DFT results

At the PBEsol on HSE06 bands + SOC level, zinc-blende beryllium sulfide shows a μp at 300 K (isotropic average) of 154.0 cm²/Vs.

At the PBEsol on HSE06 bands + SOC level, MgAgAs-type TiPtGe shows a μp at 300 K (isotropic average) of 86.33 cm²/Vs, a hole mobility along the stress direction at 300 K of 86.33 cm²/Vs and an average hole mobility perpendicular to the stress at 300 K of 86.33 cm²/Vs.

At the PBEsol on HSE06 bands + SOC level, 2H-tungsten diselenide (No. 194) shows a μp at 300 K (isotropic average) of 448.6 cm²/Vs, a hole mobility within the (001) plane at 300 K of 509.2 cm²/Vs and a hole mobility along the c axis at 300 K of 327.5 cm²/Vs. As measured, WSe2 (P63/mmc) has a hole mobility of 80 cm²/(V s) and a hole mobility of 178 cm²/(V s) (4.3e+16 carriers per cm³, in the basal plane, 295 K, Hall mobility, van der Pauw Hall effect).